Computed values

NiPdAu₂O₄ (C2/m) by r2SCAN+U -> Bader volume averaged over Ni sites 8.7 Å^3, Bader volume averaged over Pd sites 11.2 Å^3, Bader volume averaged over Au sites 19.4 Å^3, Bader volume averaged over O sites 10.3 Å^3
ScTaNi₂Sn₂ (R3m) by DFT (r2SCAN) -> formation energy relative to the convex hull 0.0 meV atom⁻¹, cohesive energy 5.18 eV atom⁻¹, ρ 8.84 g/cm^3, SOC-corrected formation energy -0.545 eV atom⁻¹
Ba₃Pt₄In₂Ga₂ (P3̄m1) by DFT (r2SCAN) -> electronic DOS at the Fermi energy 0.53 per eV per atom
a-Lu₂Ti₂O₇ on a GaN substrate by dielectric-dependent PBE0 (remark: a learned potential made the glass) -> computed Eg (insulator) 5.146 eV
Cd2B2O5 (P-1), B vacancy, site 2i at 0.32 0.87 0.18 by hybrid DFT (HSE06) (remark: further charges may be stable) -> (+2/+1) thermodynamic transition level above the valence band edge 0.81 eV, (+2/+1) thermodynamic transition level below the conduction band edge 3.54 eV, (+1/0) thermodynamic transition level above the valence band edge 1.08 eV, (+1/0) thermodynamic transition level below the conduction band edge 3.27 eV, (0/−1) thermodynamic transition level above the valence band edge 2.48 eV, (0/−1) thermodynamic transition level below the conduction band edge 1.88 eV
Mg₁₄CuAl (P6̄m2) by DFT (r2SCAN) (remark: metallic, and in good metals electrons carry most of the heat) -> bulk-to-shear modulus ratio 1.76, longitudinal wave speed cL 6.05 km s⁻¹, transverse speed of sound 3.44 km s⁻¹, average sound velocity 3.83 km s⁻¹, ΘD 413 K, minimum phonon thermal conductivity 0.95 W m-1 K-1
La4Rh6O19 (I23) by DFT (r2SCAN) -> average La Bader charge 2.25 e, average Rh Bader charge 1.68 e, average O Bader charge -1.00 e
Fe₂TeI₃ (P3m1) by hybrid DFT (HSE06) -> atomic volume 37.4 Å³/atom
C₆H₃F₃ (C2/c), at 1 GPa by DFT (LDA) -> average electron effective mass 3.22 m_e
C₂₂H₃₂N₂O₁₁ (P1) by r2SCAN+rVV10 -> ΔE(VB1–VB2) 0.01 eV
YMnW2O8 (P-1) by r2SCAN+U -> formation energy relative to the convex hull 31 meV atom⁻¹, ρ 7.29 g/cm^3
La2Pt4GaAs3 (P-4m2) by DFT (r2SCAN) -> N_4p(EF) of As in states/(eV·As atom) 0.28
alpha-Si3N4 (P31c) by DFT (r2SCAN) -> ⟨ε∞⟩ 4.016, n∞ (orientational average) 2.004, ne − no -0.013 [observed: refractive index = 2.1 (α, single crystal); Si3N4 (P63/m): electronic permittivity = 4]
Sr₂PdPtGe₆ (Amm2) by PET-OMAD-S (machine-learned potential) -> formation energy per atom -0.65 eV atom⁻¹
SnTe (P6₃/mmc), 119Sn Mössbauer spectrum by r2SCAN+rVV10 -> Sn Mössbauer isomer shift with respect to CaSnO₃ or SnO₂ 3.57 mm/s, QS(Sn) 0.07 mm/s, tin electric field gradient (Vzz) -0.79 ×10²¹ V/m², EFG asymmetry (Sn) 0.00
Sr₂Sb (I4/mmm) by r2SCAN+rVV10 -> small-sphere absorption in water over the 400–700 nm range 7.5 μm²/μm³, small-sphere absorption in water over the 700–1350 nm range 3.3 μm²/μm³
K2AgF4 (P21/c) by DFT (r2SCAN) (remark: without LO-TO splitting) -> highest-frequency Γ mode without LO–TO splitting 438 cm⁻¹
D8m V₅Si₃, (101) slab, 4.2 Å film by DFT (r2SCAN) -> DOS near EF (about ±0.2 eV) 0.837 states/eV per atom
Sr5Ti2N6 (C2/c), Al on Ti's site, in the growth that favours it most by r2SCAN with HSE06 band edges -> E_f(q = +2, EF = E_VBM) 1.02 eV, E_f(q = 0, EF = E_VBM) 1.10 eV, E_f(q = -1, EF = E_VBM) 1.75 eV
aluminum silicon barium oxynitride glass (Al₀.₅₈Si₀.₃₅Ba₀.₀₇O₀.₈₂N₀.₅₄₇) by r2SCAN+rVV10 (remark: a learned potential made the glass) -> constant-volume specific heat (harmonic approximation, 100 K) 0.202 J g⁻¹ K⁻¹, constant-volume specific heat (harmonic approximation, 150 K) 0.343 J g⁻¹ K⁻¹, constant-volume specific heat (harmonic approximation, 200 K) 0.469 J g⁻¹ K⁻¹, constant-volume specific heat (harmonic approximation, 250 K) 0.574 J g⁻¹ K⁻¹, constant-volume specific heat (harmonic approximation, 300 K) 0.661 J g⁻¹ K⁻¹, constant-volume specific heat (harmonic approximation, 400 K) 0.784 J g⁻¹ K⁻¹
Pb₂P₂Se₆ (P2₁/c) by hybrid DFT (HSE06) -> computed electronic band gap 2.32 eV [observed: band gap = 1.88 eV]
Cu3Au-type PdCu₃, at 3 GPa by DFT (LDA) (remark: without LO-TO splitting) -> highest-frequency Γ mode without LO–TO splitting 268 cm⁻¹
HfTa₂O₇ (C2/c) by DFT (r2SCAN) -> magnetization M 0.00 μ_B/atom
Pb₃SnTe₄ (P4/mmm), Sn vacancy (VSn) by hybrid DFT (HSE06) -> (0/−1) thermodynamic transition level above the valence band edge 0.00 eV, (0/−1) thermodynamic transition level below the conduction band edge 0.65 eV, (−1/−2) thermodynamic transition level above the valence band edge 0.00 eV, (−1/−2) thermodynamic transition level below the conduction band edge 0.65 eV